Computed values

| crystal | symmetry | system | functional | remark | result | experimental value |
|---|---|---|---|---|---|---|
| GaZn$_4$Ag$_2$ | C2/m, #12 | - | DFT-r2SCAN | - | elastic constant C$_{46}$ 14.0 GPa | - |
| CrCeNa$_2$F$_8$ | P-1, #2 | - | r2SCAN+U | - | magnetic moment at the Ce site 0.93 Bohr magnetons; magnetic moment at the Cr site 2.40 Bohr magnetons | - |
| GaInCu$_2$Te$_4$ | I-4, #82 | - | perturbation theory (r2SCAN) | - | high-frequency dielectric constant used as input to AMSET 11.6 | - |
| Sb$_2$Se$_3$ (antimony triselenide) | C2/m, #12 | iron on the antimony site, Wyck. 4i, x/a = 0.3, y/b = 0, z/c = 0.86 | r2SCAN+rVV10 with HSE06 band edges | - | unpaired electron number in the q = 0 state 5; unpaired electron number in the q = -1 state 4 | - |
| WMoSi4 | P4/mmm | - | DFT-r2SCAN | - | density of states at the Fermi energy 0.067 per eV per atom | - |
| ZrSiTe | P4/nmm | - | r2SCAN+rVV10 | - | shear modulus of elasticity 43.3 GPa; Young's modulus E 102 GPa; transverse contraction ratio 0.18; crystallographic density D$_x$ 6.12 g cm⁻³; bulk modulus B 36.0 GPa; universal elastic anisotropy index 3.6 | density = 6.309 g/cm³ (tetragonal, X-ray density from lattice parameters), bulk modulus = 40.9 GPa (single crystal, high-pressure single-crystal X-ray diffraction) |
| Cs2TbHoS4 | P-3m1 | - | r2SCAN+rVV10 | - | CBM effective mass 0.49 m0 | - |
| orthorhombic vanadium(V) oxide | Pmmn, #59 | structure from r2SCAN with the rVV10 vdW correction | DFT-HSE06 | - | theoretical minimum direct energy gap 3.63 eV | smallest direct gap = 2.3 eV (powder, diffuse reflectance) |
| ZrRhP | Pnma | - | r2SCAN + spin-orbit coupling | The undoped crystal's own electrons and holes change the coefficient by 10 μV/K or more up to 10²¹ per cm³ at 300 K, up to 10²¹ at 600 K and up to 10²¹ at 900 K, and the second set's often at heavier doping and lower temperature too. Those values, of which some even have their sign reversed, hang on the overlap, and on giving electrons and holes the same relaxation time. r2SCAN can close a real gap. HSE06 gives these bands no gap | intrinsic S at T = 300 K (DOS scattering model) -57 μV/K; intrinsic S at T = 600 K (DOS scattering model) -52 μV/K; intrinsic S at T = 900 K (DOS scattering model) -46 μV/K | - |
| Ni$_2$Zr$_3$Si$_3$ | Cmcm, #63 | - | DFT-r2SCAN | - | occupation n_4d per Zr atom 3.2; occupied Zr 4d band centre relative to E$_F$ -2.20 eV; occupation n_3d per Ni atom 8.9; occupied Ni 3d band centre relative to E$_F$ -2.40 eV; occupation n_3p per Si atom 3.1; occupied Si 3p band centre relative to E$_F$ -3.43 eV | - |
| Ta$_4$Ba$_5$O$_{15}$ | P-3m1, #164 | native barium interstitial | DFT-HSE06 | - | E(2+/+) - E$_{VBM}$ 4.49 eV; E$_{CBM}$ - E(2+/+) 0.04 eV; E(+/0) - E$_{VBM}$ 4.52 eV; E$_{CBM}$ - E(+/0) 0.01 eV | - |
| La2Rh4AsP3 | P-4m2 | - | DFT-r2SCAN | - | bulk modulus B 148 GPa | - |
| Zn$_5$Au$_4$Ir | P4/mmm, #123 | - | DFT-r2SCAN | - | DOS(E$_F$) (with SOC) 0.24 per eV per atom | - |
| BiMgBa$_2$Sb | Cmc2$_1$, #36 | at 600 kelvin | r2SCAN+rVV10 | - | median MFP of heat-carrying phonons 14 nm; κ-weighted median phonon speed 1.4 km/s; median heat-carrier lifetime 8.2 ps | - |
| SrTlGaP2 | C2/m | - | DFT-HSE06 | - | CBM effective mass 0.07 m0 | - |
| orthorhombic zinc silicon nitride | - | missing nitrogen atom, Wyckoff site 4a, x = 0.11, y = 0.15, z = 0.41 | r2SCAN with HSE06 band edges | further charges may be stable | luminescence band width at 300 K for capture of a hole by the defect with charge 0 0.61 eV | - |